Simulation summary

Task: estimate the DFT-HSE06 result for triclinic CoCrV4O12 [No. 1].
Answer: largest unsigned sphere-projected magnetic moment among cobalt sites 2.57 Bohr magnetons, largest unsigned sphere-projected magnetic moment among chromium sites 2.44 Bohr magnetons and largest unsigned sphere-projected magnetic moment among vanadium sites 0.69 Bohr magnetons

Experiment gives CoPO4 (Pnma) an ordered moment of 3.1 μB (for Co, neutron powder diffraction).
Task: estimate the DFT-HSE06 result for orthorhombic CoPO4 [No. 63].
Answer: largest unsigned sphere-projected magnetic moment among cobalt sites 3.07 Bohr magnetons and largest unsigned sphere-projected magnetic moment among oxygen sites 0.13 Bohr magnetons

Q: What does DFT-HSE06 give for rhombohedral CaMn3(CO3)4 [No. 155]?
A: The largest unsigned sphere-projected magnetic moment among manganese sites is 4.26 Bohr magnetons.

Q: What does DFT-HSE06 give for triclinic CoInF6 [No. 2]?
A: The largest unsigned sphere-projected magnetic moment among cobalt sites is 3.23 Bohr magnetons.

Task: estimate the DFT-HSE06 result for Ti3NSe3 [P21/m].
Answer: largest unsigned sphere-projected magnetic moment among titanium sites 0.48 Bohr magnetons

Task: estimate the DFT-HSE06 result for monoclinic MgMnP4O12 [No. 15].
Answer: largest unsigned sphere-projected magnetic moment among manganese sites 4.23 Bohr magnetons

Q: What does DFT-HSE06 give for monoclinic Ba3TaO6 [No. 12]?
A: The largest unsigned sphere-projected magnetic moment among oxygen sites is 0.29 Bohr magnetons.

Task: estimate the DFT-HSE06 result for monoclinic Ag3MnCl7 [No. 8].
Answer: largest unsigned sphere-projected magnetic moment among manganese sites 3.78 Bohr magnetons, largest unsigned sphere-projected magnetic moment among silver sites 0.17 Bohr magnetons and largest unsigned sphere-projected magnetic moment among chlorine sites 0.12 Bohr magnetons